Compound & Symmetry & Case & Functional & Remark & Result & lab value \\
\hline
NaNiP$_{3}$O$_{9}$ & #146 & - & r2SCAN+U & - & N$_{V}$ (300 K) 2e+21 per cm³; ΔE to next VB (same spin) 0.00 eV; absolute VBM↑–VBM↓ separation 0.02 eV & - \\
LiInO$_{2}$ (lithium indate) & #141 & conduction electrons & r2SCAN + SOC & - & (PF/τ)_max (300 K) 2.3 ×10¹⁰ W/(m K² s); (PF/τ)_max (600 K) 6.3 ×10¹⁰ W/(m K² s); (PF/τ)_max (900 K) 12 ×10¹⁰ W/(m K² s) & - \\
Fe$_{3}$Al (triiron aluminide) & #225 & - & revPBE & - & elastic constant C$_{11}$ 161 GPa; elastic constant C$_{12}$ 148 GPa; elastic constant C$_{13}$ 148 GPa & C11 179 GPa (sound velocities), C12 131 GPa (sound velocities) \\
Rb$_{2}$NiS$_{2}$ & #71 & - & r2SCAN+rVV10 & - & average Bader volume per Rb atom 25.6 Å^3; average Bader volume per Ni atom 14.8 Å^3; average Bader volume per S atom 27.8 Å^3 & - \\
C$_{14}$H$_{14}$S$_{2}$ & #4 & - & r2SCAN+rVV10 & - & energy above the convex hull 123 meV/atom; cohesive energy of the solid 4.92 eV per atom; crystallographic density D$_{x}$ 1.35 g cm⁻³ & - \\
CsBr$_{2}$F$_{11}$ & #140 & - & r2SCAN & - & m$_{e}$* (∥ ab) 3.9 mₑ & - \\
Ba$_{3}$Sb$_{2}$O$_{6}$ & #2 & - & HSE06 & - & ε$_{∞}$ 3.67; real part of the refractive index 1.92; refractive index anisotropy (Δn) 0.053; reflectance R (hν < E$_{g}$) 0.099; optical polarizability 25.2 Å³ per formula unit & - \\
(111) Pd$_{2}$MnSn surface & #225 & outermost layer half a layer of Mn, subsurface Pd & r2SCAN & - & E$_{surf}$ 1.34 J m⁻² & - \\
HfZrGe$_{2}$Sb$_{2}$ & #99 & - & r2SCAN & - & C11 192 GPa; C12 65.8 GPa; C13 57.5 GPa; C33 218 GPa; C44 79.2 GPa; C66 106 GPa & - \\
CsTl2V3F12 & R-3m & - & r2SCAN+U & - & hole eff. mass (ab plane) 4.1 mₑ & - \\
Ge$_{3}$As$_{2}$Se$_{3}$ & #3 & - & r2SCAN+rVV10 & - & calculated energy gap 0.94 eV & - \\
Cu2Fe2Ge4O13 & P21/m & (001) surface, ending in 2 O over Ge, from the bulk band edges & r2SCAN+U & - & E$_{vac}$ − E$_{CBM}$ 6.33 eV & - \\
Ni$_{2}$Si(101)–NiAl(110) interface & - & - & r2SCAN+rVV10 & - & ideal work of separation (W$_{sep}$) 3.56 J m⁻²; W$_{ad}$ (capped at 2γ_metal) 3.56 J m⁻²; Young–Dupré contact angle 38 °; separation between the metal and substrate slabs 1.75 Å & - \\
Ba$_{2}$Cu$_{3}$O$_{5}$ & #65 & double counting: fixed, bands: pbesol, kelvin: 600 & PBEsol+DMFT at 600 K with a fixed double counting, paramagnetic & - & band gap of the paramagnetic state from DMFT 0.0 eV; m*/m$_{band}$ (DMFT) 2.75; DMFT Sommerfeld coefficient per mole of formula units 27.6 mJ/(mol K²); maximum persistent local moment μ$_{loc}$ (one Cartesian component, paramagnetic DMFT) 0.42 Bohr magnetons; max. local √⟨m_z²⟩ (DMFT) 0.835 Bohr magnetons & - \\
CuTiSn$_{2}$S$_{5}$ & #36 & - & r2SCAN+rVV10 & - & C44 13.7 GPa; C55 21.3 GPa; C66 20.2 GPa & - \\
LaAlGe & I41md & - & r2SCAN & - & La c-axis RMS displacement at 298 K 0.076 Å; rms vibrational amplitude of lanthanum in a direction perpendicular to c at 298 K 0.074 Å; Al c-axis RMS displacement at 298 K 0.076 Å; rms vibrational amplitude of aluminum in a direction perpendicular to c at 298 K 0.103 Å; Ge c-axis RMS displacement at 298 K 0.073 Å; rms vibrational amplitude of germanium in a direction perpendicular to c at 298 K 0.092 Å & - \\
(01$\bar{1}$5) ordered W$_{0.875}$Mo$_{0.125}$ surface & #166 & - & r2SCAN & - & E$_{surf}$ 3.81 J m⁻² & - \\
NaAgMnBr$_{4}$ & #74 & - & r2SCAN+U+rVV10 & - & max. atomic-sphere spin moment m$_{s}$ 4.44 Bohr magnetons & - \\
La$_{4}$Ru$_{2}$Ag & #9 & - & r2SCAN & - & shortest La–Ru bond length 2.49 Å; shortest Ru–Ag bond length 2.91 Å & - \\
NiSb$_{2}$(010) (Pnnm)/BaCu$_{4}$S$_{3}$(010) (Cmcm) & - & - & r2SCAN+rVV10 & - & d$_{min}$ (film–substrate) 3.29 Å; interfacial dipole 1.92 eV & - \\
Ti2VO5 & C2/c & - & r2SCAN+U & - & B/G 2.20; P-wave velocity V$_{P}$ 8.30 km/s; transverse speed of sound 4.41 km/s; Debye velocity 4.93 km/s; Debye temperature θ$_{D}$ 666 K; lower limit of lattice thermal conductivity 2.0 W/mK & - \\
(110) Zr$_{3}$Ge surface & #86 & outermost layer 2 Zr, subsurface ZrGe & r2SCAN & - & mean of the two principal surface stresses (tension positive) 0.9 N/m & - \\
half-Heusler TaRuSb & - & $\mathrm{H_{i}}$ center, Δμ at the growth limit of lowest defect ΔH$_{f}$ & r2SCAN with HSE06 band edges & - & formation energy E$_{f}$ of the defect with charge +1 for a Fermi level at the top of the valence band 0.70 eV; formation energy E$_{f}$ of the defect with charge 0 for a Fermi level at the top of the valence band 1.99 eV; formation energy E$_{f}$ of the defect with charge -1 for a Fermi level at the top of the valence band 3.62 eV & - \\
a-Te-Ge-Sb (40 at.% Ge and 8 at.% Sb, balance Te) & - & - & r2SCAN with HSE06's shift & a learned potential made the glass & real part of the refractive index at 1550 nm 4.879 & - \\